First-principles data

Formula  Symmetry  Functional  Result  measured
MgCdS2  I-42d  r2SCAN  n (E ⊥ c) 2.122; refractive index nc (E ∥ c) 2.120  -
MoSe2  P-6m2  r2SCAN  n (E ⊥ c) 3.808; refractive index nc (E ∥ c) 2.141  MoSe2 (2H, P63/mmc): refractive index = 3.26 (at 400 nm, Kramers-Kronig reflectivity); MoSe2 (layered, uniaxial, P63/mmc): refractive index = 4.21 (at 1550 nm, in the basal plane, spectroscopic ellipsometry)
Cu2Al2Te3S  C2  r2SCAN  n (E ∥ b) 2.837; refractive index for light polarized at θ = 72° from z and φ = 0° from x 2.842; refractive index for light polarized at θ = 18° from z and φ = 180° from x 2.851  -
orthorhombic CaZnO2  Pna21, #33  r2SCAN  na 1.903; n (E ∥ b) 1.871; refractive index nc (E ∥ c) 1.872  -
tetragonal MgBeSe2  I-42d, #122  r2SCAN  n (E ⊥ c) 2.225; refractive index nc (E ∥ c) 2.218  -
Na2ZnGeO4  Pc  r2SCAN  refractive index for light polarized at θ = 1° from z and φ = 0° from x 1.683; na 1.698; n (E ∥ b) 1.707  -